Laboratory data

formula, source, unit cell volume [Å³]
"LaNiO3 (R-3c, hexagonal axes, 30 atoms per cell, diffraction)", measured, 338
"LiCl (rock-salt, Fm-3m, Z = 4, 353 K, salt in PDMS foam, dry N2, after 30 min hold, in situ XRD)", measured, 138
"YbNiBN (tetragonal, P4/nmm, Z = 2)", measured, 88
"LiNiO2 (rhombohedral CsCl2I type, R-3m, hexagonal axes, 12 atoms per cell, X-ray diffraction)", measured, 102
"Ni3TeO6 (R3, hexagonal axes, 30 atoms per cell, 292 K, X-ray diffraction)", measured, 311
"Cs10Ga9H25 (P63/mcm, 88 atoms per cell, 298 K, diffraction)", measured, 1930
"Al18Mg3Mn2 (cubic, Fd-3m, 184 atoms per cell)", measured, 3070
"Dy (P63/mmc, 2 atoms per cell)", measured, 63
"PbBPO5 (P3121, 24 atoms per cell, X-ray diffraction)", measured, 284
"ErAgGe (P-62m, Z = 3, diffraction)", measured, 180
"Cu2MnIn (Cu2MnAl type, Fm-3m, 16 atoms per cell)", measured, 237
"AlMnCo2 (Fm-3m, Z = 4)", measured, 190
"NaMgF3 (Pnma, Z = 4, 50 K, diffraction)", measured, 223
"ZrS2O8 (Pnma, Z = 4, diffraction)", measured, 510
"Pr4CdNi (F-43m, Z = 16, Guinier powder X-ray diffraction)", measured, 2690
"Nd3Sb5O12 (I-43m, 80 atoms per cell, diffraction)", measured, 1340
"Pr2Ru2O7 (cubic pyrochlore, Fd-3m, 88 atoms per cell, 1.5 K, neutron powder diffraction)", measured, 1110
"KH2N (P21/m, 8 atoms per cell, diffraction)", measured, 111
"CsCdBr3 (RbNiCl3 type, P63/mmc, 10 atoms per cell, X-ray diffraction)", measured, 344
"Zn8Be6Si6O24S2 (genthelvite, P-43n, 46 atoms per cell)", measured, 533
"Cs3Sb2Br9 (P-3m1, Z = 1, diffraction)", measured, 529
"V2O3 (karelianite, R-3c, hexagonal axes, 30 atoms per cell)", measured, 298
"TlC6O7N3H2 (P21/c, 76 atoms per cell, diffraction)", measured, 965
"Ca3CuRhO6 (C2/c, 44 atoms per cell, diffraction)", measured, 535